DFT results

## Nd₄PdO₇ (P1̄), (114) face, outermost layer O, subsurface Nd₄PdO₅, from the bulk band edges
r2SCAN meta-GGA results
remark: 4f levels left out
surface ionization energy: 4.37 eV

## NH₄In(HPO₃)₂ (P6₃mc), (101̄0) face, outermost layer a half layer of H₂P₂, subsurface O, from the bulk band edges
HSE06 hybrid DFT results
surface ionization energy: 7.41 eV

## orthorhombic perovskite BaPbO₃, (121) face
r2SCAN meta-GGA results
surface ionization energy: 6.21 eV

## Y₃CoO₆ (Cmc2₁), (010) face, outermost layer 2 O, subsurface O and 3 Y, from the bulk band edges
HSE06 hybrid DFT results
surface ionization energy: 7.20 eV

## MgCd₄Se₅ (Cm), (010) face, film thickness 8.6 Å
r2SCAN meta-GGA results
surface ionization energy: 6.12 eV

## CaZnFe(AsO₄)₂(O₂) (P1̄), (010) face, outermost layer O, subsurface Fe (out of CaFe) and O, from the bulk band edges
HSE06 hybrid DFT results
surface ionization energy: 8.46 eV

## YVO2(SeO3)2 (Aem2), (110) surface, ending in O over O and O, from the bulk band edges
HSE06 hybrid DFT results
surface ionization energy: 7.83 eV

## Zr₃TiO₈ (I4̄2m), (101) face, outermost layer O, subsurface Zr, from the bulk band edges
HSE06 hybrid DFT results
surface ionization energy: 7.34 eV

## Ba₂Yb(BO₃)₂Cl (P2₁/m), (001) face, outermost layer Ba, subsurface Cl, from the bulk band edges
HSE06 hybrid DFT results
surface ionization energy: 5.54 eV

## double perovskite Ba₂CoMoO₆, (110) face
r2SCAN meta-GGA results
surface ionization energy: 4.64 eV

## NaZn(SO₄)F (C2/c), (100) face
r²SCAN+U results
surface ionization energy: 7.61 eV

## HfSn₁₅S₃₂ (R3̄m), (022̄1) face
r2SCAN meta-GGA results
surface ionization energy: 5.98 eV

## Sr₂PtIrO₆ (C2/m), (110) face, outermost layer a half layer of Pt, subsurface O, from the bulk band edges
HSE06 hybrid DFT results
surface ionization energy: 4.41 eV

## Li2CdGeS4 (Pmn21), (010) surface
r²SCAN+rVV10 results
surface ionization energy: 6.28 eV

## Sr2InReO6 (P21/c), (010) surface, 11.5 Å film
r2SCAN meta-GGA results
surface ionization energy: 4.22 eV

## HgZnSSe (P222₁), (110) face, film thickness 12.2 Å
r2SCAN meta-GGA results
surface ionization energy: 5.84 eV

## MgTiN₂ (R3̄m), (112̄6) face, outermost layer N, subsurface MgTi, from the bulk band edges
r2SCAN meta-GGA results
surface ionization energy: 4.63 eV

## thortveitite (Sc₂Si₂O₇), (111) face, outermost layer O, subsurface ScO, from the bulk band edges
r2SCAN meta-GGA results
surface ionization energy: 7.25 eV

## TlSe-type TlS, (100) face, outermost layer S, subsurface 2 Tl, from the bulk band edges
HSE06 hybrid DFT results
surface ionization energy: 5.76 eV

## Na₃SbO₄ (P2/c), (101̄) face, outermost layer O, subsurface O and Na₃Sb, from the bulk band edges
r2SCAN meta-GGA results
surface ionization energy: 5.49 eV

## Ba₂YAlO₅ (P2₁/c), (101̄) face, outermost layer a half layer of Ba, subsurface Ba, O, O, YO₂, Al₂O₂, YO₂, O, O, Ba and 2 Ba, from the bulk band edges
r2SCAN meta-GGA results
surface ionization energy: 3.36 eV

## tetragonal SrTiO3 (I4/mcm), (100) surface, ending in O over SrTiO, from the bulk band edges
HSE06 hybrid DFT results
surface ionization energy: 7.11 eV
measured: SrTiO3 (cubic perovskite, Pm-3m): surface ionisation energy 7.5 eV ((001) face, photoelectron spectroscopy)

## Cu₆Fe₂SnS₈ (P4̄m2), (100) face, outermost layer CuSnS₂, subsurface Cu₂S₂, from the bulk band edges
HSE06 hybrid DFT results
surface ionization energy: 5.66 eV

## Nd3CuSnS7 (P63), (11-20) surface, ending in Nd over half a plane of Nd and 2 S, from the bulk band edges
HSE06 hybrid DFT results
remark: 4f levels left out
surface ionization energy: 4.54 eV